elemental ruthenium(0001) (R-3m), 10.7 Å thin film / HSE / computed electronic band gap 0.00 eV [measured: bulk Ru (P63/mmc): band gap 0 eV (a metal, no gap)]
Tl3HgBr5 (I4/mcm) / r2SCAN with spin-orbit coupling / VBM spin splitting (r2SCAN) 0.000 meV / linear spin-splitting coefficient at the valence band maximum (r2SCAN) 0.00 eV Å / r2SCAN Rashba fraction of the VBM spin texture 0.00 % / r2SCAN spin splitting at the conduction band minimum 0.000 meV / coefficient of the k-linear term in the conduction-band-edge spin splitting calculated with r2SCAN 0.00 eV Å
IrGa/Si(100) stack / r²SCAN / γ_int -0.19 J/m^2
Cr3Ni12In (P4/mmm) / r²SCAN / volume 11.4 Å³/atom